Simulation summary

Within r2SCAN, Ba2YAg5S6 (space group C2/m) is found to have a lattice thermal conductivity in its best direction at 300 K by the Boltzmann equation in r2SCAN of 0.79 W/(m K), a mean lattice thermal conductivity with one isotope of each element at 300 K by the Boltzmann equation in r2SCAN of 0.63 W/(m K), a share of the heat-carrying phonons' scattering that is by four-phonon collisions at 300 K by the Boltzmann equation in r2SCAN of 20.1 %, a free path beyond which half of the heat is carried at 300 K by the Boltzmann equation in r2SCAN of 4.8 nm, a lattice thermal conductivity along a at 300 K by the Boltzmann equation in r2SCAN of 0.56 W/(m K) and a lattice thermal conductivity along b at 300 K by the Boltzmann equation in r2SCAN of 0.79 W/(m K).

Cd2Zn2Se3Te (space group Pm) (+4.5% shear strain between [001] and [010]) was studied in Stillinger-Weber (force field), where its lowest optical phonon at the zone centre (negative if imaginary) equals 70.05 cm⁻¹.

Within r2SCAN+U shifted to the HSE06 gap, Rb2MnCl2F2 (space group I4/mmm) is found to have a refractive index at long wavelengths of 1.60, an electronic permittivity of 2.55, a refractive index at 589 nm of 1.61, a birefringence at long wavelengths of 0.038, a birefringence at 589 nm of 0.041 and a Abbe number of 56.

Y2Ag2NpS6 (space group C2/m) was studied in r2SCAN shifted to the HSE06 gap, where its refractive index at 589 nm (at 33° from c) equals 2.58, its refractive index at 589 nm (along b) equals 2.64 and its refractive index at 589 nm (at 22° from a) equals 2.70.

Tc2O7 (space group Pbca) was studied in r2SCAN+rVV10, where its volume equals 15 Å³/atom. When it is measured, the volume is 15.97 Å³/atom (diffraction).

A sheet of ZrSHBr (space group R3m) (1 layer) was studied in PET-OMat-S+D3(BJ) (machine-learned potential), where its cleavage energy equals 0.4 J/m2.

C2P2O6Te2 (space group C2/c) (at 6 GPa) was studied in r2SCAN, where its calculated band gap equals 1.8 eV.

Within r2SCAN+rVV10, AgMgIn4Se8 (space group R3m) is found to have a colour CIELAB (L*) of 55, a colour CIELAB (a*) of -1, a colour CIELAB (b*) of -3 and a colour CIELAB (C*) of 3.

Within r2SCAN, C15 ZrMo2 is found to have a density of states within about 0.2 eV of the Fermi level of 0.518 states/eV per atom, a shear modulus (Hill average) of 60.02 GPa, a Young's modulus (Hill average) of 163.5 GPa, an elastic constant C11 of 265.8 GPa, an elastic constant C12 of 162.9 GPa and an elastic constant C44 of 66.53 GPa. In experiments on it, the shear modulus is 66.1 GPa (C15 Laves, polycrystal, sample with 5% Mo, corrected for porosity, ultrasonic pulse-echo).

Ga3AlBSb5 (space group R3m) was studied in r2SCAN, where its density equals 5.294 g/cm³, its mean distance to the nearest neighbour equals 2.544 Å, its lattice constant a equals 4.224 Å, its lattice constant c equals 52.10 Å and its mean distance from the Sb site to its first shell of neighbours equals 2.589 Å.

Within r2SCAN, Sm3NiSi2 (space group Pnma) is found to have a nearest neighbours (Ni–Si) of 2.46 Å and a nearest neighbours (Sm–Ni) of 2.86 Å.

BaBe2Si2O7 (space group Pnma) was studied in r2SCAN, where its bulk modulus equals 93 GPa.